Computed values

Within PBEsol, Li2ThBi2 in P-3m1 is found to have an atomic volume of 28 Å3/atom.
SrScAl₄ in F4̄3m was studied in r2SCAN, where its atomic volume equals 21 Å3/atom.
Na2Ga2O2SSe in Pm (+1% biaxial strain in the (001) plane) was studied in PBEsol, where its atomic volume equals 19 Å3/atom.
CaCdSi₂P₄ in Pc was studied in HSE06, where its atomic volume equals 22 Å3/atom.
Within r2SCAN, UPd₅Al₂ in I4/mmm is found to have an atomic volume of 16 Å3/atom.
C₇H₃Cl₂NO₄ in P1̄ was studied in r2SCAN+rVV10, where its atomic volume equals 12 Å3/atom. When C7H3Cl2NO4 (P-1) is measured, the volume is 13.21 Å³/atom (295 K, diffraction).
Within r2SCAN+D4, Zn₂GaAl₃O₈ in R3̄m is found to have an atomic volume of 10 Å3/atom.
Cs₃RbTe₂ in P4̄m2 (pressure: 0.5 GPa) was studied in mBEEF, where its atomic volume equals 57 Å3/atom.
Lu₆NpO₁₂ in R3̄ was studied in r2SCAN, where its atomic volume equals 13 Å3/atom.
Within PBEsol, YCuMnGe₂ in I4̄m2 (+1.5% strain applied along the [110] axis) is found to have an atomic volume of 17 Å3/atom.
Sc₃RuIn₃Si₂ in P6̄2m was studied in r2SCAN, where its atomic volume equals 20 Å3/atom.
Within PET-OMat-S (machine-learned potential), B₂NP in P4̄m2 (-2% strain applied along the [001] axis) is found to have an atomic volume of 9 Å3/atom.